| Crystal | Symmetry | Theory | Result | observed |
|---|---|---|---|---|
| Y2AgS | #166 | r2SCAN meta-GGA | G 36 GPa; Young's modulus 92 GPa | - |
| FePd5 | #65 | r2SCAN meta-GGA | G 66.1 GPa; Young's modulus 177 GPa; negative ratio of transverse to axial strain 0.34; calculated density 11.2 g/cm³; bulk modulus 185 GPa; universal elastic anisotropy (AU) 1.0 | - |
| Ca3Pt2P3 | #63 | r2SCAN meta-GGA | G 47 GPa; Young's modulus 118 GPa | - |
| Y3ScO6 | R-3 | r2SCAN meta-GGA | G 68.3 GPa; Young's modulus 179 GPa; negative ratio of transverse to axial strain 0.31; calculated density 4.80 g/cm³; bulk modulus 155 GPa; universal elastic anisotropy (AU) 0.28 | - |
| Pt2InSn2 | #194 | r2SCAN meta-GGA | G 38.7 GPa; Young's modulus 105 GPa; negative ratio of transverse to axial strain 0.35; calculated density 11.5 g/cm³; bulk modulus 118 GPa; universal elastic anisotropy (AU) 0.46 | - |
| NbRh2Ir | #123 | r2SCAN meta-GGA | G 178 GPa; Young's modulus 446 GPa; negative ratio of transverse to axial strain 0.25; calculated density 14 g/cm³; bulk modulus 295 GPa; universal elastic anisotropy (AU) 0.28 | - |
| Au2Zn2Al | #59 | r2SCAN meta-GGA | G 16.6 GPa; Young's modulus 47.3 GPa; negative ratio of transverse to axial strain 0.43; calculated density 10.6 g/cm³; bulk modulus 106 GPa; universal elastic anisotropy (AU) 1.7 | - |
| LiTcO4 | #14 | r2SCAN meta-GGA | G 15 GPa; Young's modulus 37 GPa | - |
| Mo2NCl8 | P2/c | r2SCAN+U+rVV10 | G 7.9 GPa; Young's modulus 19.2 GPa; negative ratio of transverse to axial strain 0.22; calculated density 2.97 g/cm³; bulk modulus 11.4 GPa; universal elastic anisotropy (AU) 0.41 | - |
| VN | I41md | r2SCAN meta-GGA | G 290 GPa; Young's modulus 685 GPa; negative ratio of transverse to axial strain 0.18; calculated density 6.36 g/cm³; bulk modulus 356 GPa; universal elastic anisotropy (AU) 0.07 | VN (B1, Fm-3m): bulk modulus 268 GPa (film on MgO substrate, may not reflect bulk value); VN (Fm-3m): Poisson's ratio 0.256 (film, VRH average of measured elastic constants), density 6.1 g/cm³ (given as specific gravity); VN (NaCl type, Fm-3m): shear modulus 142 GPa; VN (cubic, Fm-3m): Young's modulus 380 GPa (298 K) |
| C28H32Br2CuN8O2 | #2 | r2SCAN+rVV10 | G 4.8 GPa; Young's modulus 12.9 GPa; negative ratio of transverse to axial strain 0.36; calculated density 1.72 g/cm³; bulk modulus 13.1 GPa; universal elastic anisotropy (AU) 1.9 | - |
| Rh12Ir3Pt | P4/mmm | r2SCAN meta-GGA | G 170 GPa; Young's modulus 429 GPa; negative ratio of transverse to axial strain 0.26; calculated density 15 g/cm³; bulk modulus 300 GPa; universal elastic anisotropy (AU) 0.23 | - |